{"compound": "F11 Sr1 Te2", "space_group": "No. 72", "method": "DFT (r2SCAN)", "volume [Å³ per atom]": 17.3}
{"compound": "Eu1 O6 Sb2", "space_group": "No. 162", "method": "DFT (r2SCAN)", "volume [Å³ per atom]": 14.4}
{"compound": "Al1 In3 P4", "space_group": "No. 166", "system": "uniaxial strain ∥ [0001]: +1.5%", "method": "DFT (r2SCAN)", "volume [Å³ per atom]": 19.7}
{"compound": "B1 Ga1 Mn1", "space_group": "No. 65", "method": "SG4", "volume [Å³ per atom]": 10.7}
{"compound": "Cu4TiTe4", "space_group": "I-42m", "system": "-0.75% uniaxial strain along [110]", "method": "DFT-LDA", "volume [Å³ per atom]": 22.6}
{"compound": "Cu1 La2 Sn6", "space_group": "No. 38", "system": "under biaxial strain of +2% in the (001) plane", "method": "DFT (r2SCAN)", "volume [Å³ per atom]": 27.9}
{"compound": "Cu2 Ge1 Mg1 Te4", "space_group": "No. 121", "system": "under biaxial strain of +1.5% in the (001) plane", "method": "MACE-MPA-0 (machine-learned potential)", "volume [Å³ per atom]": 29.7}
{"compound": "C12H12CoN8O2", "space_group": "P21/c", "method": "r2SCAN+rVV10", "volume [Å³ per atom]": 9.2}
{"compound": "As2 K2 P1", "space_group": "No. 69", "method": "r2SCAN+rVV10", "volume [Å³ per atom]": 29.9}
{"compound": "zincblende MgTe", "experiment": "MgTe (P63mc): volume 33.00 Å³/atom (diffraction)", "method": "vdW-DF3-opt2", "volume [Å³ per atom]": 33.9}
{"compound": "CO2", "space_group": "Pbcn", "system": "at 1.5 GPa", "experiment": "CO2 (Pa-3) at ambient pressure: volume 14.82 Å³/atom (150 K, diffraction)", "method": "DFT-LDA", "volume [Å³ per atom]": 11.0}
{"compound": "Ge2 Si1 Ti3 Zr3", "space_group": "No. 189", "method": "r2SCAN+D3(BJ)+SOC", "volume [Å³ per atom]": 17.7}
{"compound": "Al1 Sc1 Se3", "space_group": "No. 40", "method": "r2SCAN+rVV10", "volume [Å³ per atom]": 26.4}
{"compound": "Ga2 In1 P3", "space_group": "No. 119", "system": "under an applied pressure of 4 GPa", "method": "GAM", "volume [Å³ per atom]": 21.5}
{"compound": "V2NiIr9", "space_group": "P4/mmm", "method": "DFT (r2SCAN)", "volume [Å³ per atom]": 13.7}
{"compound": "In1 Pt1 Zr1", "space_group": "No. 216", "method": "PET-OMAD-S (machine-learned potential)", "volume [Å³ per atom]": 21.5}
{"compound": "Ni3 O7 Zn1", "space_group": "No. 148", "method": "r2SCAN+U", "volume [Å³ per atom]": 10.0}
{"compound": "B1 C1 Co1 Sc1", "space_group": "No. 25", "system": "1/1 superlattice", "method": "hybrid DFT (HSE06)", "volume [Å³ per atom]": 11.0}
{"compound": "Bi1 F1 I2", "space_group": "No. 71", "method": "r2SCAN+rVV10", "volume [Å³ per atom]": 35.2}
{"compound": "Cr1 S1 Sb1", "space_group": "No. 198", "method": "DFT (r2SCAN)", "volume [Å³ per atom]": 20.1}
{"compound": "NbPd2", "space_group": "Immm", "system": "+1% uniaxial strain along [100]", "method": "hybrid DFT (HSE06)", "volume [Å³ per atom]": 15.5}
{"compound": "O8 Si2 Sn1 Zr1", "space_group": "No. 13", "system": "2/2 superlattice", "method": "DFT (PBEsol)", "volume [Å³ per atom]": 9.8}
{"compound": "MgZn2O3", "space_group": "P3m1", "system": "at 20 GPa", "method": "rigid-ion Morse (force field)", "volume [Å³ per atom]": 10.6}
{"compound": "Cs4 Hf1 S3 Se1", "space_group": "No. 218", "method": "r2SCAN+rVV10", "volume [Å³ per atom]": 38.9}
{"compound": "Bi1 Ga1 O6 Te1", "space_group": "No. 163", "method": "DFT (r2SCAN)", "volume [Å³ per atom]": 12.8}
{"compound": "NbVF6", "space_group": "Fm-3m", "method": "DFT (PBEsol)", "remark": "not the ground state", "volume [Å³ per atom]": 15.7}
{"compound": "Fe1 Si1", "space_group": "No. 221", "system": "under biaxial strain of +1% in the (001) plane", "method": "HISS", "volume [Å³ per atom]": 9.9}
{"compound": "Fe1 Nb8", "space_group": "No. 69", "system": "under an applied pressure of 4 GPa", "method": "DFT (PBEsol)", "volume [Å³ per atom]": 16.3}
{"compound": "Ba2 Ir1 O4", "space_group": "No. 139", "method": "r2SCAN+D3(BJ)", "volume [Å³ per atom]": 15.2}
{"compound": "Ag1 Pt1", "space_group": "No. 166", "method": "EAM (force field)", "volume [Å³ per atom]": 15.7}
{"compound": "Mg1 S3 Zn2", "space_group": "No. 156", "system": "under biaxial strain of +0.5% in the (0001) plane", "method": "PET-OMat-S (machine-learned potential)", "volume [Å³ per atom]": 21.3}
{"compound": "Ca1 Rh1 Sr2", "space_group": "No. 63", "method": "r2SCAN+rVV10", "volume [Å³ per atom]": 34.4}